Al5ZnSc6 (Cmmm); DFT-r2SCAN; elastic stiffness constant C11 184 GPa; elastic stiffness constant C12 -9.1 GPa; elastic stiffness constant C13 72.9 GPa; elastic stiffness constant C22 184 GPa; elastic stiffness constant C23 71.3 GPa; elastic stiffness constant C33 103 GPa
Sn4Cu4Er3 (C2/m); DFT-r2SCAN; elastic stiffness constant C11 170 GPa; elastic stiffness constant C12 45.1 GPa; elastic stiffness constant C13 55.7 GPa; elastic stiffness constant C22 170 GPa; elastic stiffness constant C23 73.3 GPa; elastic stiffness constant C33 151 GPa
C28H24CoN4O10 (P-1); r2SCAN+rVV10; elastic stiffness constant C45 3.8 GPa; elastic stiffness constant C46 -2.5 GPa; elastic stiffness constant C56 0.5 GPa
TaK3S4 (Pnma); r2SCAN+rVV10; elastic stiffness constant C11 42.4 GPa; elastic stiffness constant C12 17.4 GPa; elastic stiffness constant C13 12.1 GPa; elastic stiffness constant C22 29.6 GPa; elastic stiffness constant C23 15.2 GPa; elastic stiffness constant C33 34.0 GPa
C30H24Cl6N4O8Zn2 (P-1); r2SCAN+rVV10; elastic stiffness constant C44 8.9 GPa; elastic stiffness constant C55 5.2 GPa; elastic stiffness constant C66 15.8 GPa; elastic stiffness constant C14 -1.6 GPa; elastic stiffness constant C15 0.5 GPa; elastic stiffness constant C16 10.0 GPa
Rh5WV4 (Pmmm); DFT-r2SCAN; elastic stiffness constant C11 476 GPa; elastic stiffness constant C12 184 GPa; elastic stiffness constant C13 90.5 GPa; elastic stiffness constant C22 413 GPa; elastic stiffness constant C23 178 GPa; elastic stiffness constant C33 406 GPa
CoNbZr (Fmmm); DFT-r2SCAN; elastic stiffness constant C44 24.0 GPa; elastic stiffness constant C55 45.2 GPa; elastic stiffness constant C66 40.6 GPa
SrGeO3 (P-1); DFT-r2SCAN; elastic stiffness constant C44 32.4 GPa; elastic stiffness constant C55 43.8 GPa; elastic stiffness constant C66 10.7 GPa; elastic stiffness constant C14 3.2 GPa; elastic stiffness constant C15 0.0 GPa; elastic stiffness constant C16 -1.7 GPa
SnSbF5 (Cc); DFT-r2SCAN; elastic stiffness constant C44 14.1 GPa; elastic stiffness constant C55 14.3 GPa; elastic stiffness constant C66 5.4 GPa; elastic stiffness constant C15 16.0 GPa; elastic stiffness constant C25 -1.5 GPa; elastic stiffness constant C35 8.0 GPa
bradaczekite (NaCu4As3O12); DFT-r2SCAN; elastic stiffness constant C44 20.1 GPa; elastic stiffness constant C55 41.1 GPa; elastic stiffness constant C66 51.8 GPa; elastic stiffness constant C15 40.0 GPa; elastic stiffness constant C25 18.0 GPa; elastic stiffness constant C35 17.3 GPa
ScMgNi (Cmcm); DFT-r2SCAN; elastic stiffness constant C44 54.0 GPa; elastic stiffness constant C55 50.1 GPa; elastic stiffness constant C66 30.1 GPa
La4Ir6O19 (I23); DFT-r2SCAN; elastic stiffness constant C11 262 GPa; elastic stiffness constant C12 74.5 GPa; elastic stiffness constant C44 48.3 GPa
wurtzite ZnS (P63mc); DFT-r2SCAN; elastic stiffness constant C11 128 GPa; elastic stiffness constant C12 59.1 GPa; elastic stiffness constant C13 45.0 GPa; elastic stiffness constant C33 152 GPa; elastic stiffness constant C44 29.6 GPa; vs experiment: C11 122 GPa (single crystal, ultrasonic), C12 66.3 GPa, C13 45 GPa (single crystal, ultrasonic), C33 140.8 GPa, C44 28.6 GPa
CrMo2Te2Se4 (Pc); r2SCAN+rVV10; elastic stiffness constant C46 -2.0 GPa
NiSrGe (C2/m); DFT-r2SCAN; elastic stiffness constant C44 17.6 GPa; elastic stiffness constant C55 26.4 GPa; elastic stiffness constant C66 29.6 GPa; elastic stiffness constant C15 2.0 GPa; elastic stiffness constant C25 6.9 GPa; elastic stiffness constant C35 0.7 GPa
Fe22Ca2O33 (P1); r2SCAN+U; elastic stiffness constant C24 10.7 GPa; elastic stiffness constant C25 -1.3 GPa; elastic stiffness constant C26 2.5 GPa; elastic stiffness constant C34 3.0 GPa; elastic stiffness constant C35 3.2 GPa; elastic stiffness constant C36 -1.4 GPa
C13H16F3NO (P-1); r2SCAN+rVV10; elastic stiffness constant C45 0.6 GPa; elastic stiffness constant C46 -1.8 GPa; elastic stiffness constant C56 -0.9 GPa
C5H6O4S3 (C2/c); r2SCAN+rVV10; elastic stiffness constant C46 -3.0 GPa
AgYCaTe3 (P21/m); r2SCAN+rVV10; elastic stiffness constant C44 20.8 GPa; elastic stiffness constant C55 17.5 GPa; elastic stiffness constant C66 29.4 GPa; elastic stiffness constant C15 -6.0 GPa; elastic stiffness constant C25 -0.4 GPa; elastic stiffness constant C35 2.4 GPa
CoB (I41/amd); DFT-r2SCAN; elastic stiffness constant C11 460 GPa; elastic stiffness constant C12 235 GPa; elastic stiffness constant C13 205 GPa; elastic stiffness constant C33 585 GPa; elastic stiffness constant C44 187 GPa; elastic stiffness constant C66 167 GPa
ScNa3Br6 (P-31c); r2SCAN+rVV10; elastic stiffness constant C11 28.7 GPa; elastic stiffness constant C12 16.0 GPa; elastic stiffness constant C13 14.4 GPa; elastic stiffness constant C33 31.7 GPa; elastic stiffness constant C44 9.0 GPa; elastic stiffness constant C15 0.6 GPa
CaH4P2O4 (C2/c); r2SCAN+rVV10; elastic stiffness constant C44 11.8 GPa; elastic stiffness constant C55 11.4 GPa; elastic stiffness constant C66 6.5 GPa; elastic stiffness constant C15 4.1 GPa; elastic stiffness constant C25 0.5 GPa; elastic stiffness constant C35 0.7 GPa
VO2 (C2/c); r2SCAN+U; elastic stiffness constant C46 4.9 GPa
Ni8CoSc3 (R3m); DFT-r2SCAN; elastic stiffness constant C11 275 GPa; elastic stiffness constant C12 112 GPa; elastic stiffness constant C13 98.8 GPa; elastic stiffness constant C33 279 GPa; elastic stiffness constant C44 68.1 GPa; elastic stiffness constant C14 -15.5 GPa